First-principles data

We ran MACE-MPA-0 (machine-learned potential) on C1 Ru1 Zr2 [No. 194] and found that its lowest optical phonon frequency at Γ (imaginary shown as negative) is 42.05 1/cm.

We ran r²SCAN on Ag1 Co2 Ta1 [No. 123] and found that its lowest optical phonon frequency at Γ (imaginary shown as negative) is 99.57 1/cm.

When ordered Mg0.5Zn0.5Te [No. 156] is calculated with PBEsol, the lowest optical phonon frequency at Γ (imaginary shown as negative) is 36.53 1/cm, the lattice thermal conductivity at 300 K, averaged over x, y and z is 7.487 W/(m K), the κph(300 K) perpendicular to the c axis is 7.778 W/(m K), the lattice thermal conductivity in the c direction at 300 K is 6.905 W/(m K) and the isotopically pure lattice thermal conductivity κ_pure at 300 K, averaged over x, y and z is 7.708 W/(m K).

When zinc-blende boron monophosphide ((111)-plane biaxial strain: -4.5%) is calculated with PBEsol, the lowest optical phonon frequency at Γ (imaginary shown as negative) is 849.5 1/cm, the lattice thermal conductivity at 300 K, averaged over x, y and z is 726.6 W/(m K), the κph(300 K) perpendicular to the c axis is 759.4 W/(m K), the lattice thermal conductivity in the c direction at 300 K is 661.1 W/(m K) and the isotopically pure lattice thermal conductivity κ_pure at 300 K, averaged over x, y and z is 867.6 W/(m K). As measured, unstrained BP (F-43m) has a thermal conductivity of 540 W/(m K) and a thermal conductivity of 350 W/(m K) (300 K). As measured, unstrained BP (zincblende, F-43m) has a thermal conductivity of 4.6 W/(cm K).

When β-dimagnesium silicide (-2.25% equibiaxial strain in (001), other strain components zero) is calculated with SevenNet-l3i5 (machine-learned potential), the lowest optical phonon frequency at Γ (imaginary shown as negative) is 207.5 1/cm.

When Cs1 P1 S4 Zn1 [No. 82] is calculated with PET-OMat-S+D3(BJ) (machine-learned potential), the lowest optical phonon frequency at Γ (imaginary shown as negative) is 16.94 1/cm.

We ran AM05 on half-Heusler titanium cobalt antimonide (under 8 GPa) (remark: doubtful: the differences between the cells may be largely numerical noise or rounding) and found that its lowest optical phonon frequency at Γ (imaginary shown as negative) is 264.9 1/cm.

When cuprite (red copper oxide) (uniaxial strain ε = +0.5% along [001]) is calculated with PET-OMat-S (machine-learned potential), the lowest optical phonon frequency at Γ (imaginary shown as negative) is 41.77 1/cm.